crystal & space group & case & measured & theory & remark & volume [Å³/atom] \\
\hline
NdMg4Ga2 & No. 136 & - & - & r2SCAN & - & 22.1 \\
Pb2SnSTe2 & I4/mmm & - & - & SevenNet-0 (machine-learned potential) & - & 32.3 \\
Ag2Cu3Zn & P4/mmm & - & - & PET-OMat-S (machine-learned potential) & - & 14.2 \\
CdAsP & No. 33 & - & - & HSEsol & - & 24.5 \\
Sc9GaAl2 & No. 123 & - & - & r2SCAN & - & 21.6 \\
SrY2PdO5 & No. 127 & - & - & r2SCAN & - & 13.4 \\
Mg2HfO4 & No. 12 & - & - & r2SCAN & - & 12.8 \\
Ti2TaSe6 & No. 162 & - & - & r2SCAN+rVV10 & - & 22.1 \\
scandium(III) selenide & No. 62 & - & - & SevenNet-l3i5 (machine-learned potential) & - & 21.7 \\
ZrMnZn11 & No. 12 & - & - & r2SCAN & - & 14.7 \\
Mg4NiTl & No. 97 & - & - & r2SCAN & - & 20.1 \\
ordered Y2Se2.5S0.5 & No. 2 & - & - & PBEsol & - & 27.1 \\
Sr2H2ICl & P4mm & - & - & r2SCAN & - & 23.3 \\
Au4InSb3 & No. 65 & -1.5% biaxial strain in the (010) plane & - & MACE-MPA-0 (machine-learned potential) & - & 23.4 \\
Ag3Au4Al2 & No. 12 & - & - & r2SCAN & - & 16.8 \\
chromite (FeCr2O4) & - & - & volume 10.50 Å³/atom (diffraction) & HSE06+D3 & D3 may have made this false & 10.3 \\
In5GaN3As3 & No. 156 & at 20 GPa & - & PBEsol & - & 14.6 \\
Cs4IrO6 & No. 167 & - & - & r2SCAN & - & 22.2 \\
MnAl3Sb3Se & No. 160 & - & - & HSE06 & - & 28.6 \\
Mg3TlN & No. 221 & - & - & PBEsol & - & 16.5 \\
C15H12AgN3O3S & No. 2 & - & - & r2SCAN+rVV10 & - & 10.1 \\
Cs2ScInTe4 & C2 & - & - & r2SCAN+D3(BJ)-ATM & - & 43.6 \\
La2S2Te & No. 164 & - & - & PBEsol & - & 29.1 \\
Cs2KYbBr6 & Fm-3m & - & - & r2SCAN+rVV10 & - & 38.6 \\
CsRb2BAs2 & No. 15 & - & - & r2SCAN+rVV10 & - & 35.4 \\
TiTaNi2Al4 & Pmm2 & -2% uniaxial strain along [001] & - & r2SCAN & - & 14.2 \\
plutonium triiodide & No. 63 & - & - & r2SCAN+D3(BJ) & - & 37.5 \\
Cu2Se3 & No. 156 & - & - & r2SCAN+rVV10 & - & 20.1 \\
Cs2NaMnH6 & P-3m1 & -1.5% biaxial strain in the (0001) plane & - & MACE-MPA-0 (machine-learned potential) & - & 18.3 \\
Cu3Au-type Pt3In & - & - & volume 15.86 Å³/atom (diffraction) & PET-OMAD-S (machine-learned potential) & - & 15.9 \\
Ti2Au3C & No. 164 & - & - & r2SCAN & - & 15.2 \\
NiPt3S4 & No. 69 & - & - & PET-OMat-S (machine-learned potential) & - & 18.2 \\